Calculated properties

amorphous SiOxNy (N/(N+O) = 0.85) by r2SCAN+rVV10 (remark: a learned potential made the glass) → vibrational entropy (300 K) 1.21 k_B per atom, vibrational zero-point energy 111 meV/atom
C2 F1 La2 (space group C2/c) by r2SCAN → E above hull 3 meV/atom, E_coh 6.25 eV/atom, density of states at the Fermi level 0.23 per eV per atom, Sommerfeld parameter γ from the bare DOS at E_F 2.75 mJ/(mol K²), density ρ 5.54 g/cc
Ag1 Ga2 Yb1 (space group Pnma) by r2SCAN → E above hull 0.0 meV/atom, E_coh 3.15 eV/atom, density of states at the Fermi level 0.64 per eV per atom, Sommerfeld parameter γ from the bare DOS at E_F 6.08 mJ/(mol K²), density ρ 9.11 g/cc, formation energy per atom including spin-orbit coupling -0.518 eV/atom
La5 Pb3 Zn1 (space group P63/mcm) by r2SCAN → E above hull 38 meV/atom, E_coh 3.98 eV/atom, density of states at the Fermi level 0.77 per eV per atom, Sommerfeld parameter γ from the bare DOS at E_F 16.20 mJ/(mol K²), density ρ 7.88 g/cc, formation energy per atom including spin-orbit coupling -0.714 eV/atom
Ti3Au (space group P4/mmm) by PBEsol → lowest zone-centre optic mode frequency (negative when imaginary) 104.7 cm-1, coefficient of linear expansion at 300 K averaged over the three principal axes 10.03 ×10⁻⁶ K⁻¹, overall Grueneisen parameter (T = 300 K) 1.698, isobaric heat capacity at 300 K 97.52 J/(mol K), entropy at 298.15 K 136.00 J/(mol K)
Ba1 O2 Ru2 S4 (space group C2), in the CaRu2S4O2 lattice by PBEsol+DMFT → electronic specific heat coefficient C_el/T 5.265 mJ/(mol K²)
La4 Ni1 (space group I4/m) by r2SCAN → E above hull 51 meV/atom, E_coh 4.16 eV/atom, density of states at the Fermi level 0.98 per eV per atom, Sommerfeld parameter γ from the bare DOS at E_F 11.55 mJ/(mol K²), density ρ 6.40 g/cc
Ge1 N2 Sc3 (space group P63/mmc), at: M by r2SCAN, harmonic → upper edge divided by lower edge of the lowest-frequency gap in the r2SCAN phonon spectrum (set to 1 without a gap) 1.1, E_ZPE (r2SCAN) 58.8 meV/atom, harmonic vibrational entropy at 298 K from r2SCAN 123.6 J/(mol K), r2SCAN minimum phonon frequency at M (imaginary modes shown as negative) 68 cm-1
Ge1 Hf1 S3 (space group Pnma) by a learned potential, harmonic, at constant volume, without any electrons' part, on a structure that the potential relaxed and DFT didn't → constant-volume heat capacity C_V at 298 K (MLIP, harmonic approximation) 113.5 J/(mol K)
Ru2 Si2 Zr1 (space group I4/mmm) by PBEsol+DMFT → electronic specific heat coefficient C_el/T 4.220 mJ/(mol K²)
iron monoboride(100) (FeB) (space group Cmcm), 4.2 Å thick by PBEsol+DMFT → electronic specific heat coefficient C_el/T 18.340 mJ/(mol K²)
Cr2 Mn1 (space group Cmcm), under biaxial strain of +1.6% in the (010) plane, other dimensions fixed by PBEsol+DMFT → electronic specific heat coefficient C_el/T 13.974 mJ/(mol K²)
Cr3 Mn4 V1 (space group Pmmm) by r2SCAN → E above hull 0.0 meV/atom, E_coh 3.57 eV/atom, density of states at the Fermi level 0.44 per eV per atom, Sommerfeld parameter γ from the bare DOS at E_F 8.24 mJ/(mol K²), density ρ 6.35 g/cc
O6 Sr1 Te1 Ti1 (space group P312) by r2SCAN → heat capacity at constant volume (50 K) 27.9 J/(mol K), heat capacity at constant volume (100 K) 67.5 J/(mol K), heat capacity at constant volume (200 K) 128.7 J/(mol K), heat capacity at constant volume (298 K) 165.6 J/(mol K), heat capacity at constant volume (600 K) 206.1 J/(mol K), heat capacity at constant volume (1000 K) 217.8 J/(mol K)
LaAu4Al8Si (space group I4/mmm) by r2SCAN → E above hull 0.0 meV/atom, E_coh 4.24 eV/atom, density of states at the Fermi level 0.25 per eV per atom, Sommerfeld parameter γ from the bare DOS at E_F 8.3 mJ/(mol K²), density ρ 7.42 g/cc, formation energy per atom including spin-orbit coupling -0.631 eV/atom
MnGa2S4 (space group C2/c) by r2SCAN → S_vib at 50 K 20.3 J/(mol K), S_vib at 100 K 65.1 J/(mol K), S_vib at 200 K 145.6 J/(mol K), S_vib at 298 K 205.1 J/(mol K), S_vib at 600 K 320.6 J/(mol K), S_vib at 1000 K 408.1 J/(mol K)
As7 C8 Sb1 Ta16 (space group P-6m2) by r2SCAN, harmonic, at constant volume → molar heat capacity at constant volume at 298 K (harmonic, r²SCAN) 675 J/(mol K)
BaAu2GeSe2S2 (space group C2) by r2SCAN+rVV10 → S_vib at 50 K 68.0 J/(mol K), S_vib at 100 K 144.8 J/(mol K), S_vib at 200 K 253.6 J/(mol K), S_vib at 298 K 325.6 J/(mol K), S_vib at 600 K 460.8 J/(mol K), S_vib at 1000 K 561.6 J/(mol K)
Ge1 Hf1 Y1 (space group I4/mmm) by r2SCAN → E above hull 56 meV/atom, E_coh 5.51 eV/atom, density of states at the Fermi level 0.66 per eV per atom, Sommerfeld parameter γ from the bare DOS at E_F 4.68 mJ/(mol K²), density ρ 8.26 g/cc, formation energy per atom including spin-orbit coupling -0.725 eV/atom
Ni1 Pd1 Te4 (space group P2/m), sheared by +6.75% between the [001] and [010] axes by PBEsol+DMFT → electronic specific heat coefficient C_el/T 7.110 mJ/(mol K²)
CaCoIrB2 (space group I-4m2) by r2SCAN → E above hull 60 meV/atom, E_coh 5.77 eV/atom, density of states at the Fermi level 0.15 per eV per atom, Sommerfeld parameter γ from the bare DOS at E_F 1.70 mJ/(mol K²), density ρ 7.56 g/cc, formation energy per atom including spin-orbit coupling -0.498 eV/atom
pyrite copper ditelluride (CuTe2) by r2SCAN → heat capacity at constant volume (50 K) 42.0 J/(mol K), heat capacity at constant volume (100 K) 63.3 J/(mol K), heat capacity at constant volume (200 K) 71.7 J/(mol K), heat capacity at constant volume (298 K) 73.5 J/(mol K), heat capacity at constant volume (600 K) 74.4 J/(mol K), heat capacity at constant volume (1000 K) 74.7 J/(mol K)
Ca2Au3Si (space group Cm) by r2SCAN → E above hull 0.0 meV/atom, E_coh 3.95 eV/atom, density of states at the Fermi level 0.38 per eV per atom, Sommerfeld parameter γ from the bare DOS at E_F 5.46 mJ/(mol K²), density ρ 9.11 g/cc, formation energy per atom including spin-orbit coupling -0.779 eV/atom
Ba1 Ca2 Sr1 Te4 (space group P2/m) by r2SCAN+rVV10 → S_vib at 50 K 57.6 J/(mol K), S_vib at 100 K 151.2 J/(mol K), S_vib at 200 K 274.4 J/(mol K), S_vib at 298 K 351.2 J/(mol K), S_vib at 600 K 488.8 J/(mol K), S_vib at 1000 K 590.4 J/(mol K)
Mo1 Rh6 W1 (space group P-6m2) by r2SCAN → E above hull 0.0 meV/atom, E_coh 6.05 eV/atom, density of states at the Fermi level 0.81 per eV per atom, Sommerfeld parameter γ from the bare DOS at E_F 15.28 mJ/(mol K²), density ρ 13.28 g/cc, formation energy per atom including spin-orbit coupling -0.267 eV/atom
RuI3 (space group P-31m) by PBEsol+DMFT → electronic specific heat coefficient C_el/T 29.192 mJ/(mol K²)
Ag2 O8 Sr5 (space group I4/mmm) by r2SCAN → heat capacity at constant volume (50 K) 69 J/(mol K), heat capacity at constant volume (100 K) 164 J/(mol K), heat capacity at constant volume (200 K) 272 J/(mol K), heat capacity at constant volume (298 K) 318 J/(mol K), heat capacity at constant volume (600 K) 358 J/(mol K), heat capacity at constant volume (1000 K) 368 J/(mol K)
Ca2 Ge1 Ni4 Si3 (space group P-4m2) by r2SCAN → E above hull 39 meV/atom, E_coh 4.66 eV/atom, density of states at the Fermi level 0.48 per eV per atom, Sommerfeld parameter γ from the bare DOS at E_F 11.3 mJ/(mol K²), density ρ 5.15 g/cc
beta-elemental tin (Sn) by r2SCAN → average atomic volume at 300 K 28.13 Å³ per atom, density ρ at T = 300 K 7.01 g/cc, static bulk modulus 54 GPa, incompressibility at 0 K 53 GPa, incompressibility at 300 K 50 GPa, C_p(300 K) 26.0 J/(mol K) [observed: volume = 27.06 Å³/atom (298 K, diffraction), density = 7.3 g/cm³ (A5, 298 K), bulk modulus = 58.2 GPa (β, 293 K), heat capacity = 27 J/(mol K) (298.15 K, evaluated compilation)]
Al2 Cu1 Ir2 Mg1 Ti2 (space group P-4m2) by r2SCAN → E above hull 43 meV/atom, E_coh 5.26 eV/atom, density of states at the Fermi level 0.51 per eV per atom, Sommerfeld parameter γ from the bare DOS at E_F 9.68 mJ/(mol K²), density ρ 8.92 g/cc, formation energy per atom including spin-orbit coupling -0.706 eV/atom
Fe3 Zn4 (space group P63/m) by r2SCAN → E above hull 43 meV/atom, E_coh 2.82 eV/atom, density of states at the Fermi level 0.41 per eV per atom, Sommerfeld parameter γ from the bare DOS at E_F 6.72 mJ/(mol K²), density ρ 7.85 g/cc
Al2 B6 Fe6 Ga1 (space group C2/m) by PBEsol+DMFT → electronic specific heat coefficient C_el/T 80.33 mJ/(mol K²)